tetragonal MnPb4S5 (space group I4) by r2SCAN+rVV10 → net magnetic moment μ 0.00 μB/atom
MnAu (space group P4/mmm) by WC → net magnetic moment μ 0.00 μB/atom
calcium-ferrite-type CaGa2O4 (space group Pnma) by HSEsol → net magnetic moment μ 0.00 μB/atom
trigonal SnMn2Rb3F9 (space group P-3m1) by r2SCAN+U → net magnetic moment μ 0.00 μB/atom
trigonal In2Cd3Se6 (space group P-3m1) by r2SCAN+rVV10 → net magnetic moment μ 0.00 μB/atom
cubic V4GaSe8 by DFT-r2SCAN → net magnetic moment μ 0.38 μB/atom [observed: V4GaSe8 (rhombohedral lacunar spinel, R3m): saturation moment per atom = 0.06462 μB (single crystal, in a saturating field, SQUID magnetometry)]
orthorhombic PtFr2Sb (space group Amm2) by r2SCAN+rVV10 → net magnetic moment μ 0.00 μB/atom
tetragonal Bi5SnY8 (space group I-4) by r2SCAN+rVV10 → net magnetic moment μ 0.36 μB/atom
CaNi2GeN (space group Cmcm) by DFT-r2SCAN → net magnetic moment μ 0.14 μB/atom
monoclinic Bi2Pd2Sr (space group P2_1/m) by r2SCAN+rVV10 → net magnetic moment μ 0.00 μB/atom
monoclinic C10H12Cl6FeO8Ru2 (space group P2_1/c) by r2SCAN+U+rVV10 → net magnetic moment μ 0.10 μB/atom
tetragonal ErSeF (space group P4/nmm) by DFT-HSE06 → net magnetic moment μ 0.97 μB/atom